Ca3La4O9 (space group R3); hybrid DFT (HSE06); ε$_{inf}$: 3.58; n: 1.89; birefringence: 0.016; reflectance R (hν < E$_g$): 0.095; clamped-ion polarisability: 30.8 Å³ per formula unit
AuLiGe$_2$ (space group No. 187); DFT (PBEsol) (remark: without LO-TO splitting); highest-frequency Γ mode without LO–TO splitting: 400 cm-1
AlGa$_6$Mg (space group No. 123), at 10 GPa; WC; calculated band gap E$_g$: 0.00 eV
Sn$_2$Au$_2$Pd$_3$ (space group No. 166); DFT (r2SCAN); L*: 79; a* (CIELAB colour): -3; CIE b*: 3; CIELAB chroma C*: 4
Ni$_2$LiSb (space group No. 225); hybrid DFT (HSE06); electronic density of states near the Fermi level (within about 0.2 eV): 0.372 states/eV per atom; average electron speed at the Fermi level: 8.379 10⁵ m/s
C$_{16}$H$_{12}$N$_2$O$_2$ (space group No. 2); r²SCAN+rVV10; hole effective mass m$_h$* at 4° to the [01$\bar{1}$] axis: 2.1 m₀; hole effective mass m$_h$* at 25° to the [1$\bar{1}$$\bar{1}$] axis: 5.3 m₀; effective mass of holes at 20° to the a-axis: 23 m₀
Bi$_3$GaAl$_2$Rb$_3$H$_3$ (space group No. 146); DFT (PBEsol); longitudinal sound velocity v$_l$ (polycrystalline): 2.908 km s⁻¹; v$_t$ (polycrystal): 1.694 km s⁻¹; Θ$_D$ (elastic): 185.8 K
Ba$_2$ZrO$_6$Te (space group No. 8); DFT (r2SCAN); ρ$_{calc}$: 6.20 g/cm³; energy above the convex hull of competing phases: 89 meV/atom; cohesive energy (E$_{coh}$): 5.67 eV per atom
SnFeRh$_2$ (space group No. 139); BEEF-vdW; length of lattice vector a: 4.178 angstrom; lattice constant c: 7.100 angstrom [lab value: a = 4.15, c = 6.91 Å]
Mn2Co5Ir13 (space group P4/mmm); DFT (r2SCAN); calculated band gap E$_g$: 0.00 eV
Ta$_2$Ca$_3$O$_8$ (space group No. 88); DFT (r2SCAN); mean LO phonon frequency ω$_{LO}$: 68 meV
Fe$_4$Ca$_3$Si$_4$ (space group No. 217); DFT (r2SCAN); plasma frequency: 1.07 eV; rms band velocity at the Fermi level: 1.06 ×10⁵ m/s; ρλ: 54.2 ×10⁻¹⁶ Ω m²
ordered In$_{0.2}$Ga$_{0.8}$As$_{0.6}$Sb$_{0.4}$ (space group No. 44); DFT (r2SCAN); ΔH$_f$: -0.31 eV per atom
Cu2Ti3W(PO4)6 (space group P1); hybrid DFT (HSE06); largest sphere-integrated W moment magnitude: 0.91 Bohr magnetons
VTiY$_2$O$_6$ (space group No. 14), at 600 K; r²SCAN+U; lattice thermal conductivity κ$_L$ in the a direction: 2.9 W m⁻¹ K⁻¹; b-axis lattice thermal conductivity: 3.0 W m⁻¹ K⁻¹; phonon thermal conductivity parallel to c: 2.7 W m⁻¹ K⁻¹
BaNi2P2 (space group I4/mmm), at 1.5 GPa; DFT (PBEsol); electronic density of states near the Fermi level (within about 0.2 eV): 0.727 states/eV per atom
ordered Ba$_{0.8125}$Sr$_{0.1875}$ (space group No. 38); DFT (r2SCAN); ΔH$_f$: -0.06 eV per atom
AlFe$_4$GeO$_8$ (space group No. 198); DFT (r2SCAN); net magnetization: 0.50 μB/atom
InScLa$_2$O$_6$ (space group No. 148); CAM-B3LYP; cell volume per atom: 13.7 A^3/atom
ScLaP$_2$ (space group No. 166); DFT (r2SCAN); cell volume per atom: 23.1 A^3/atom
Ba2BiInSe5 (space group Cmc21), electrons; r²SCAN+SOC; thermopower S with 1e+18 carriers/cm³ at 600 K: -566 μV K⁻¹; thermopower S with 1e+19 carriers/cm³ at 600 K: -370 μV K⁻¹; thermopower S with 1e+20 carriers/cm³ at 600 K: -190 μV K⁻¹; thermopower S with 1e+21 carriers/cm³ at 600 K: -45 μV K⁻¹
Fm$\bar{3}$m CoSi$_2$(111)/Pm$\bar{3}$m RbAu(110) interface; r²SCAN+rVV10 (remark: this method failed a lab check: work of separation); work of separation (WoS): 1.17 J/m²
InCr$_2$VB$_4$ (space group No. 47); hybrid DFT (HSE06); cell volume per atom: 9.4 A^3/atom
Sn$_{12}$Co$_4$Y (space group No. 204); DFT (r2SCAN); Co–Sn nearest-neighbor distance: 2.52 angstrom; Y–Sn nearest-neighbor distance: 3.41 angstrom